According to r²SCAN, the Sc-Mg-Zn compound ScMgZn2 (space group Cmcm) has an average volume per atom of 18 Å3/atom. At the HSE06 level, CaSnF6 (space group C2/m) shows an average volume per atom of 19 Å3/atom. At the r²SCAN level, IrCu3Zn (space group P21/m) shows an average volume per atom of 13 Å3/atom. At the HSE06 level, B3 BeS (+0.75% biaxial strain parallel to (111)) shows an average volume per atom of 14 Å3/atom. At the PBEsol level, the hafnium molybdenum nitride Hf4MoN2 (space group I4/mmm) shows an average volume per atom of 15 Å3/atom. At the MACE-MPA-0 (machine-learned potential) level, the strontium hafnium oxide Sr4Hf3O10 (space group I4/mmm) (+1% biaxial strain parallel to (110)) shows an average volume per atom of 15 Å3/atom. At the MACE-MPA-0 (machine-learned potential) level, cubic Laves phase YCo2 (space group Fd-3m) shows an average volume per atom of 15 Å3/atom. In experiments on it, the volume is 15.65 Å³/atom (diffraction). According to r²SCAN, the tungsten arsenide WAs2 (space group C2/m) (+2.4% biaxial strain parallel to (100)) has an average volume per atom of 18 Å3/atom. At the r²SCAN level, the lanthanum indium germanide La4InGe3 (space group Pmm2) shows an average volume per atom of 29 Å3/atom. At the r²SCAN level, the silver copper aluminum oxide AgCuAl2O4 (space group P-6m2) (-1% biaxial strain parallel to (0001)) shows an average volume per atom of 10 Å3/atom. At the r²SCAN level, CsK2LaV2O8 (space group P21/m) shows an average volume per atom of 17 Å3/atom. According to r²SCAN, the Zr-Rh-Ir-Zn compound Zr3RhIr2Zn3 (space group P-62m) has an average volume per atom of 17 Å3/atom. At the r²SCAN+D3(BJ) level, Sn2STeSe2 (space group Cm) shows an average volume per atom of 34 Å3/atom. At the r²SCAN level, the Pd-Cu-Au compound Pd2CuAu (space group R-3m) shows an average volume per atom of 15 Å3/atom. At the r²SCAN level, the Cr-Ru-Ir compound Cr2Ru3Ir3 (space group Fmmm) (remark: doubtful) shows an average volume per atom of 14 Å3/atom. According to r²SCAN, AlSi2B4O6N4H (space group P-1) has an average volume per atom of 10 Å3/atom.